Computed values

crystal & space group & case & expt. & functional & result \\
\hline
Mo & Im$\bar{3}$m, no. 229 & - & linear thermal expansion coefficient 5.1 10⁻⁶/K (bcc, 293 K), Grüneisen parameter 1.63 (bcc), heat capacity 23.9 J/(mol K) (bcc, 293 K), standard entropy 6.83 cal/(mol K) (298 K, low-temperature calorimetry) & GGA-PBEsol & average linear thermal expansion coefficient at 300 K 4.998 10⁻⁶/K; mode-averaged Grüneisen parameter at T = 300 K 1.648; heat capacity at constant pressure (300 K) 23.79 J/(mol K); S(298.15 K) 28.80 J/(mol K) \\
La$_3$Te$_4$Br & Pnma, no. 62 & - & - & r2SCAN, quasi-harmonic to first order, at constant pressure, with the electrons' part, if any & heat capacity at constant pressure at 300 K (r2SCAN) 196.0 J/(mol K) \\
NbP & I4$_1$md, no. 109 & - & - & GGA-PBEsol & average linear thermal expansion coefficient at 300 K 5.224 10⁻⁶/K; mode-averaged Grüneisen parameter at T = 300 K 1.377; heat capacity at constant pressure (300 K) 42.76 J/(mol K); S(298.15 K) 42.12 J/(mol K) \\
tetragonal BaO$_2$ & - & - & heat capacity 66.9 J/(mol K) (298 K) & PET-OMAD-S (machine-learned potential) & lowest Γ-point phonon frequency excluding acoustic modes (imaginary reported as negative) 159.4 cm-1; average linear thermal expansion coefficient at 300 K 26.64 10⁻⁶/K; CTE perpendicular to c at 300 K 35.44 10⁻⁶/K; c-axis coefficient of thermal expansion (CTE) at 300 K 9.027 10⁻⁶/K; mode-averaged Grüneisen parameter at T = 300 K 2.747; heat capacity at constant pressure (300 K) 69.24 J/(mol K) \\
BaCa2Br6 & Pnma & - & - & a learned potential, harmonic, on a structure that the potential relaxed and DFT didn't & upper edge divided by lower edge of the lowest-frequency gap in the phonon spectrum computed with a machine-learning force field (1 without a gap) 1.25; zero-point energy from a machine-learned potential 20.5 meV/atom; vibrational entropy at 298 K from a machine-learning potential 408.6 J/(mol K) \\
Ti$_3$SnH & Pm$\bar{3}$m, no. 221 & double counting: fixed, kelvin: 600 & - & PBEsol+DMFT at 600 K with a fixed double counting & magnetic-ion contribution to the states at the poorer edge of the DMFT gap (0 if there is no gap or a wide band sets it) 0.0 %; electronic heat capacity coefficient by DMFT 22.5 mJ/(mol K²) \\
WTeO$_6$ & P2$_1$/c, no. 14 & element: Te & - & r2SCAN, harmonic & ω$_{upper}$/ω$_{lower}$ of the lowest phonon gap (r2SCAN, 1 if none) 1.21; ZPVE (r²SCAN) 76.0 meV/atom; lattice vibrational entropy (r2SCAN, T = 298 K) 136.0 J/(mol K); mean vibration frequency of tellurium atoms with the r²SCAN meta-GGA 263 cm-1; ⟨F⟩_Te (r²SCAN) 696 N/m; r2SCAN rms vibrational amplitude of Te per Cartesian direction at 0 K 0.0269 angstrom \\
CdBeSiO$_4$ & I$\bar{4}$, no. 82 & - & - & PBEsol, harmonic & PBEsol first phonon gap edge ratio (upper/lower, 1 if gapless) 1.16; harmonic ZPVE at the GGA-PBEsol level 89.5 meV/atom; vibrational contribution to the entropy at T = 298 K from DFT-PBEsol 113.4 J/(mol K); constant-volume heat capacity at 298 K (PBEsol, harmonic approximation) 112.7 J/(mol K) \\
Zn$_4$Te$_3$S & P$\bar{4}$3m, no. 215 & - & - & PET-OMAD-S (machine-learned potential) & average linear thermal expansion coefficient at 300 K 8.648 10⁻⁶/K; mode-averaged Grüneisen parameter at T = 300 K 0.903; heat capacity at constant pressure (300 K) 191.36 J/(mol K); S(298.15 K) 307.36 J/(mol K) \\
B1 KCl & - & - & linear thermal expansion coefficient 36 10⁻⁶/K (sylvite), Grüneisen parameter 1.45 (295 K, quoted experimental value), heat capacity 51.3 J/(mol K) (298 K), standard entropy 82.59 J/(mol K) (298.15 K) & PET-OMAD-S (machine-learned potential) & average linear thermal expansion coefficient at 300 K 40.23 10⁻⁶/K; mode-averaged Grüneisen parameter at T = 300 K 1.635; heat capacity at constant pressure (300 K) 51.50 J/(mol K); S(298.15 K) 84.20 J/(mol K) \\
C15 CaNi$_2$ & - & - & Sommerfeld coefficient 18 mJ/(mol K²) (by relaxation calorimetry, on a single crystal) & PBEsol with the coupling to phonons & Sommerfeld coefficient 9.35 mJ/(mol K²) \\
AgMgPdSn & F-43m & - & - & PET-OMAD-S (machine-learned potential) & lowest Γ-point phonon frequency excluding acoustic modes (imaginary reported as negative) 81.93 cm-1; average linear thermal expansion coefficient at 300 K 21.62 10⁻⁶/K; mode-averaged Grüneisen parameter at T = 300 K 2.772; heat capacity at constant pressure (300 K) 101.20 J/(mol K); S(298.15 K) 167.92 J/(mol K) \\
In$_2$PN & R3m, no. 160 & - & - & PET-OMAD-S (machine-learned potential) & lowest Γ-point phonon frequency excluding acoustic modes (imaginary reported as negative) 62.27 cm-1; average linear thermal expansion coefficient at 300 K 4.893 10⁻⁶/K; CTE perpendicular to c at 300 K 5.856 10⁻⁶/K; c-axis coefficient of thermal expansion (CTE) at 300 K 2.966 10⁻⁶/K; mode-averaged Grüneisen parameter at T = 300 K 0.702; heat capacity at constant pressure (300 K) 86.52 J/(mol K) \\
Sr$_3$CaO$_4$ & Pm$\bar{3}$m, no. 221 & - & - & r2SCAN+rVV10, harmonic, at constant volume & harmonic vibrational heat capacity at 298 K calculated with r2SCAN 176.8 J/(mol K) \\
CsCl-type CaPd & Pm$\bar{3}$m, no. 221 & - & - & PET-OMAD-S (machine-learned potential) & average linear thermal expansion coefficient at 300 K 18.72 10⁻⁶/K; mode-averaged Grüneisen parameter at T = 300 K 1.747; heat capacity at constant pressure (300 K) 49.58 J/(mol K); S(298.15 K) 84.68 J/(mol K) \\
ZnHgS2 & P-4m2 & - & - & GGA-PBEsol & average linear thermal expansion coefficient at 300 K 5.339 10⁻⁶/K; mode-averaged Grüneisen parameter at T = 300 K 0.641; heat capacity at constant pressure (300 K) 92.36 J/(mol K); S(298.15 K) 145.64 J/(mol K) \\